{"compound": "Be₁₀Mn₄MgAs₁₀", "space_group": "#12", "method": "DFT-r2SCAN", "volume per atom [Å³/atom]": 15.7}
{"compound": "ceria (CeO2)", "space_group": "Fm-3m", "method": "r2SCAN0", "volume per atom [Å³/atom]": 13.0, "experiment": "volume 13.20 Å³/atom (diffraction)"}
{"compound": "Cd₃Se₂S", "space_group": "#36", "method": "r2SCAN+rVV10", "volume per atom [Å³/atom]": 27.2}
{"compound": "C4H6N2O7SSr", "space_group": "P-1", "method": "r2SCAN+rVV10", "volume per atom [Å³/atom]": 10.8}